Simulation summary

NaZnF4 [P21/c]
functional: HSE06 hybrid DFT
theoretical band gap: 1.9 eV

PaScLiS4 [Imma, orthorhombic]
functional: r2SCAN meta-GGA
theoretical band gap: 0.1 eV

In3Au3Pd4Ni2 [P3m1, trigonal]
functional: r2SCAN meta-GGA
theoretical band gap: 0.0 eV

Ga4TeSeS2 [P3m1, trigonal], 1/1 SL
functional: r2SCAN+D3(BJ)
theoretical band gap: 0.8 eV

SnZn4Cu5 [P4/mmm, tetragonal]
functional: r2SCAN+D3(BJ)
theoretical band gap: 0.0 eV

C16H18Cs2N4O12V2 [P-1, triclinic]
functional: HSE06 hybrid DFT
theoretical band gap: 2.5 eV

SnC2O4 [C2/c], -1.5% biaxial strain in the (001) plane
functional: RS-DDH
theoretical band gap: 4.6 eV

CuBiSe2 [Pnma, orthorhombic]
functional: HSE06 hybrid DFT
theoretical band gap: 1.0 eV

Pt2Mo-type VNi2 [Immm], +1.2% biaxial strain in the (001) plane
functional: HISS
theoretical band gap: 0.0 eV

SnGa5Sb3Te [P1, triclinic]
functional: r2SCAN+rVV10
theoretical band gap: 0.4 eV

RuAg6F12 [R-3, rhombohedral]
functional: HSE06 hybrid DFT
theoretical band gap: 0.2 eV

gamma-Sr2GeSe4
functional: HSE06 hybrid DFT
theoretical band gap: 2.7 eV
lab value: band gap 2.0 eV (optical)

V5C3P2 [R-3m, rhombohedral], with the lattice vectors of Ti5C3P2
functional: HSE06 hybrid DFT
theoretical band gap: 0.0 eV

SnIn2ZnSb4 [I-42m, tetragonal]
functional: GW (G0W0@HSE06)
theoretical band gap: 0.4 eV

V2NbO6 [P1, triclinic]
functional: HSE06 hybrid DFT
theoretical band gap: 0.0 eV

AgHf [P2_1/m, monoclinic]
functional: HSE12s
theoretical band gap: 0.0 eV